Simulation summary

## monoclinic LiAc2PdO6 in #14
HSE06 results
calculated Eg^dir: 0.61 eV

## trigonal Cs3Ag2UBr9 in #164
r2SCAN+U results
calculated Eg^dir: 0.79 eV
calculated electronic band gap Eg with SOC included: 0.61 eV

## monoclinic LiNiO2 in #12
HSE06 results
calculated Eg^dir: 2.60 eV
expt.: LiNiO2 (R-3m): band gap = 0.4 eV (powder)

## triclinic Be2Nb2O7 in #2
HSE06 results
calculated Eg^dir: 4.67 eV
volumetric mass density: 4.14 g/cm3

## Rb6BaCl8 in Fm-3m
HSE06 results
calculated Eg^dir: 6.46 eV
calculated electronic band gap Eg with SOC included: 6.42 eV

## Bi2InGaO6 in P21/c
HSE06 results
calculated Eg^dir: 4.06 eV
calculated electronic band gap Eg with SOC included: 3.47 eV
calculated lowest direct energy gap with spin–orbit effects: 3.54 eV

## rhombohedral TlLaSn3Se5 in #160
r2SCAN results
calculated Eg^dir: 0.93 eV

## monoclinic (N2H6)Br2·2H2O in #14
HSE06 results
calculated Eg^dir: 5.85 eV
calculated electronic band gap Eg with SOC included: 5.75 eV

## NaNbO3 in Pmc21
HSE06 results
calculated Eg^dir: 3.84 eV
calculated electronic band gap Eg with SOC included: 3.84 eV
expt.: optical gap = 3.52 eV (orthorhombic, powder, diffuse reflectance Tauc plot), optical gap = 3.52 eV (at an unstated temperature, from a diffuse-reflectance Tauc plot, on a powder)

## KFe(SO4)2 in P-3
r2SCAN+U results
calculated Eg^dir: 2.61 eV

## K3Na2InO4 in P21/c
HSE06 results
calculated Eg^dir: 3.57 eV
calculated electronic band gap Eg with SOC included: 3.57 eV

## triclinic C14H9F3N4O in #2
HSE06 results
calculated Eg^dir: 3.50 eV
calculated electronic band gap Eg with SOC included: 3.36 eV